1. Pd3BaAsP (space group #63): DFT (r2SCAN) D(EF) 0.43 per eV per atom
2. Bi2OF4 (space group #15): r²SCAN + spin-orbit coupling valence-band spin splitting 0.00 meV, k-linear spin-splitting coefficient of the valence band 0.00 eV Å, conduction-band spin splitting 0.00 meV, k-linear conduction-band spin-splitting coefficient 0.00 eV Å
3. orthorhombic neodymium manganite: r²SCAN+U volume 12 A^3/atom; vs experiment: volume 11.67 Å³/atom (323 K, diffraction)
4. film of cubic HfRu(100) on cubic Mo3Ga(100), fit 2: r²SCAN+rVV10 work per unit area to separate the interface into two free surfaces 4.27 J/m^2, shortest nearest-neighbour distance across the interface 2.27 angstrom, ΔΦ (HfRu relative to Mo3Ga) -0.0563 eV
5. AlRu4Ti3 (space group #139): DFT (r2SCAN) bare plasma frequency ωpl 4.15 eV, Fermi velocity vF (rms) 5.40 ×10⁵ m/s, product of resistivity and mean free path 16.3 ×10⁻¹⁶ Ω m², lowest plasma frequency ωp 3.54 eV, max. plasma freq. 4.43 eV, resistivity–mean free path product along the best axis 14.3 ×10⁻¹⁶ Ω m²
6. Ca2Zn3Ga5 (space group P-4m2): DFT (r2SCAN) imaginary dielectric function ε2 (interband only) at 0.5 eV 32, imaginary dielectric function ε2 (interband only) at 0.75 eV 26, imaginary dielectric function ε2 (interband only) at 1 eV 28, imaginary dielectric function ε2 (interband only) at 1.25 eV 23, imaginary dielectric function ε2 (interband only) at 1.5 eV 16, imaginary dielectric function ε2 (interband only) at 2 eV 32
7. Sr3TiNb4O15 (space group Pc): r²SCAN+rVV10 bulk elastic modulus 129 GPa
8. NaSeO4 (space group P-1): DFT-PBEsol (remark: doubtful) hole eff. mass (directional harmonic avg.) 7.602 m0
9. Zn2O2F4 (space group #12): r²SCAN+rVV10 elastic constant C46 -0.5 GPa
10. Rh5TiSc4 (space group #123): DFT (r2SCAN) volume-normalized absorption cross section of a small nanosphere in water (400–700 nm) 18 μm²/μm³, volume-normalized absorption cross section of a small nanosphere in water (700–1350 nm) 6.3 μm²/μm³
11. tin niobate (SnNb2O6) (space group #160): DFT (r2SCAN) elastic constant C11 173 GPa, elastic constant C12 75.0 GPa, elastic constant C13 -1.4 GPa, elastic constant C33 125 GPa, elastic constant C44 31.7 GPa, elastic constant C14 -0.3 GPa
12. SnCu2Y2Ge (space group #156): DFT (r2SCAN) volume-normalized absorption cross section of a small nanosphere in water (400–700 nm) 14 μm²/μm³, volume-normalized absorption cross section of a small nanosphere in water (700–1350 nm) 2.5 μm²/μm³